Simulation summary

r2SCAN+rVV10 run on Tl3Sm2BiSe6 (C2/m) finished: average volume per atom = 29.6 Å³ per atom
PET-OMat-S (machine-learned potential) run on HfN4Si2V (No. 160) finished: average volume per atom = 9.5 Å³ per atom
DFT (PBEsol) run on BBiS4Sr (No. 12), (100) biaxial strain, ε = +1.2% finished: average volume per atom = 22.6 Å³ per atom
MACE-MPA-0 (machine-learned potential) run on alpha-neodymium metaborate finished: average volume per atom = 10.5 Å³ per atom [observed: volume = 10.18 Å³/atom (diffraction)]
r2SCAN meta-GGA run on B2NaO6Ta (No. 148) finished: average volume per atom = 10.9 Å³ per atom
r2SCAN meta-GGA run on CoLa2NPd (No. 123) finished: average volume per atom = 19.8 Å³ per atom
r2SCAN meta-GGA run on Sc3TiZn4 (No. 123) finished: average volume per atom = 17.7 Å³ per atom
r2SCAN meta-GGA run on Ga2Ir7La3 (No. 166) finished: average volume per atom = 18.3 Å³ per atom
r2SCAN meta-GGA run on AgGa7Mg2 (No. 115) finished: average volume per atom = 18.9 Å³ per atom
r2SCAN meta-GGA run on GaN6Sc3Y2 (No. 156) finished: average volume per atom = 14.4 Å³ per atom
DFT (PBEsol) run on C15 Cr2Nb finished: average volume per atom = 13.5 Å³ per atom [observed: volume = 14.13 Å³/atom (diffraction)]
r2SCAN+rVV10 run on AgAs2AuSr2 (No. 187) finished: average volume per atom = 24.4 Å³ per atom